- RbNa3Ag2Bi2 (Pm): r2SCAN+rVV10 EFG tensor eigenvalue V_zz for Rb -3.35 ×10²¹ V/m², EFG asymmetry parameter η at the Rb site 0.26, size of the Rb NMR quadrupolar coupling C_Q 10.8 MHz, highest Rb NQR frequency 5.47 MHz, EFG tensor eigenvalue V_zz for Ag -16.8 ×10²¹ V/m², EFG asymmetry parameter η at the Ag site 0.40
- LaCu2Si2 (I4/mmm): r2SCAN elastic stiffness constant C11 205 GPa, elastic stiffness constant C12 50.8 GPa, elastic stiffness constant C13 81.6 GPa, elastic stiffness constant C33 179 GPa, elastic stiffness constant C44 91.2 GPa, elastic stiffness constant C66 66.1 GPa
- GaPtMg2Ba (I4mm, tetragonal): r2SCAN number of 4p electrons per gallium atom in filled states 3.1, occupied Ga 4p band center relative to the Fermi level -1.78 eV
- Ia-3 Mg3P2(110) on I4/m Ba2CaWO6(112): r2SCAN+rVV10 with HSE06 band edges band offset VBM(film) − VBM(substrate) 2.72 eV, band offset CBM(film) − CBM(substrate) 0.706 eV
- Sb2Se3 (P-3m1, trigonal): r2SCAN+rVV10 formation energy per atom -0.27 eV per atom [experiment: Sb2Se3 (Pnma): formation enthalpy = -128 kJ/mol, or -0.265 eV per atom (at 298.15 K, by direct synthesis calorimetry)]
- Ru5TaHf2B2 (P4/mbm, tetragonal): r2SCAN average Bader charge of Hf 1.75 e, average Bader charge of Ta 1.27 e, average Bader charge of Ru -0.82 e, average Bader charge of B -0.35 e
- Zn3MgO4 (Pmn21, orthorhombic): r2SCAN 1D u_rms(Mg) at 0 K 0.050 Å, 1D u_rms(Zn) at 0 K 0.043 Å, 1D u_rms(O) at 0 K 0.054 Å
- Au2Pd8Mn (C2/m, monoclinic): r2SCAN mean atomic volume 15.4 Å3/atom